Computed values

Crystal; Space group; System; Functional; Remark; Result; measured
Ba2 Cd2 Sb3; C2/m, No. 12; point defect Ag_{Cd} (site 1 of 2), 25% Ag; TASK; -; "calculated widest gap near the Fermi level 0.502 eV; calculated gap between filled and empty levels 0.000 eV"; -
ordered InTe₀.₅Se₀.₅; -; nanosheet; HSE12s; -; "calculated widest gap near the Fermi level 1.940 eV; calculated gap between filled and empty levels 1.940 eV"; -
α-tin monosulfide; -; point defect Mo_{Sn}, 1 in 16; HSE06 hybrid DFT; doubtful: the moment doesn't fit the electron count, so bands are partly filled on this k-mesh; "calculated widest gap near the Fermi level 1.052 eV; calculated gap between filled and empty levels 0.000 eV; net spin moment of the cell 2.5 μB; largest spin moment on one atom 2.439 μB"; undoped SnS (Pnma): band gap = 1.1 eV
Al1 Ga1 Ni1 O4; Imma, No. 74; point defect Cd_{Ga}, 1 in 4; r²SCAN+rVV10; not the ground state; "calculated widest gap near the Fermi level 1.675 eV; calculated gap between filled and empty levels 0.000 eV"; -
Li1 Rb2 S4 V1; Fddd, No. 70; -; HSE06 hybrid DFT; -; "calculated widest gap near the Fermi level 2.684 eV; calculated gap between filled and empty levels 2.684 eV"; -
chalcopyrite CdSiAs2; I-42d; -; HSE06 hybrid DFT; -; "calculated widest gap near the Fermi level 1.479 eV; calculated gap between filled and empty levels 1.479 eV"; band gap = 1.6 eV
H2 O3 V1; C2/c, No. 15; point defect Ta_{V}, 12.5% Ta; r2SCAN meta-GGA; -; "calculated widest gap near the Fermi level 1.398 eV; calculated gap between filled and empty levels 0.000 eV"; -
GaS (gallium(II) sulfide); R3̄m, No. 166; point defect Ru_{S}, 1 in 14; rVV10; doubtful: the cell isn't fully relaxed; "calculated widest gap near the Fermi level 0.731 eV; calculated gap between filled and empty levels 0.000 eV"; GaS (3-layer polytype, R-3m): band gap = 2.55 eV (film, room-temperature photoluminescence)
Bi3 P1 S3; P2₁/m, No. 11; neutral point defect V_{Bi} (next to 3 P and 3 S), 28-atom cell; HSE06 hybrid DFT; -; "calculated widest gap near the Fermi level 0.722 eV; calculated gap between filled and empty levels 0.000 eV"; -
ordered Ga₀.₅Al₀.₅Se₀.₈₇₅S₀.₁₂₅; P3m1, No. 156; neutral point defect Se_{Ga} (site 1 of 4), 48-atom cell; HSE06+D3(BJ); -; "calculated widest gap near the Fermi level 0.799 eV; calculated gap between filled and empty levels 0.000 eV"; -
Ga3 In3 S2 Te4; Cm, No. 8; point defect Se_{S} (site 1 of 2), 1 in 6; optB88-vdW; -; "calculated widest gap near the Fermi level 0.870 eV; calculated gap between filled and empty levels 0.870 eV"; -
tetragonal copper cadmium germanium selenide; -; -; HSE06 hybrid DFT; -; "calculated widest gap near the Fermi level 0.904 eV; calculated gap between filled and empty levels 0.904 eV"; band gap = 1.29 eV (300 K)
F1 Ir1 S1; R3m, No. 160; point defect I_{S}, 1 in 16; TASK; -; "calculated widest gap near the Fermi level 1.271 eV; calculated gap between filled and empty levels 0.000 eV"; -
Ga2 S2 Te1; I4₁md, No. 109; point defect As_{Te}, 1 in 6; HSE06 hybrid DFT; doubtful; calculated widest gap near the Fermi level 1.499 eV; -
Al1 Au1 Br3 Cl1; -; nanosheet; HSEsol; -; "calculated widest gap near the Fermi level 4.420 eV; calculated gap between filled and empty levels 4.420 eV"; -
SnPtO4; I41md; -; HISS; -; "calculated widest gap near the Fermi level 3.771 eV; calculated gap between filled and empty levels 3.771 eV"; -
Tl3PO4; P63; Sb substituting for P, 1 in 4; AK13; -; "calculated widest gap near the Fermi level 3.351 eV; calculated gap between filled and empty levels 3.351 eV"; -
Lu1 Na1 O8 Pd6; Pm3̄, No. 200; neutral point defect Oᵢ, 32-atom cell; HSE06 hybrid DFT; -; "calculated widest gap near the Fermi level 0.656 eV; calculated gap between filled and empty levels 0.656 eV"; -
Cu3 Nb1 S2 Te2; Cmm2, No. 35; neutral point defect V_{Nb}, 32-atom cell; HSE06 hybrid DFT; doubtful: the moment doesn't fit the electron count, so bands are partly filled on this k-mesh; "calculated widest gap near the Fermi level 0.817 eV; calculated gap between filled and empty levels 0.000 eV; net spin moment of the cell 1.5 μB; largest spin moment on one atom 0.248 μB"; -
Mg1 Mn2 O6 Sn1; R3, No. 146; point defect Cl_{O} (site 1 of 2), 1 in 24; r²SCAN+rVV10; -; "calculated widest gap near the Fermi level 0.553 eV; calculated gap between filled and empty levels 0.553 eV"; -
KTlPb2Br6; R3; -; TASK; -; "calculated widest gap near the Fermi level 3.905 eV; calculated gap between filled and empty levels 3.905 eV"; -
Al1 As7 Ga5 In1; R3m, No. 160; -; AM05; -; "calculated widest gap near the Fermi level 0.276 eV; calculated gap between filled and empty levels 0.276 eV"; -
ordered In₀.₅Ga₀.₅Te; -; neutral point defect Te_{Ga} in a sheet, 36-atom cell; HSE06 hybrid DFT; -; "calculated widest gap near the Fermi level 0.639 eV; calculated gap between filled and empty levels 0.000 eV"; -
Ge2 Lu1 O7 Y1; C2, No. 5; point defect S_{O} (site 3 of 4), 1 in 21; HSE06 hybrid DFT; -; "calculated widest gap near the Fermi level 5.136 eV; calculated gap between filled and empty levels 5.136 eV"; -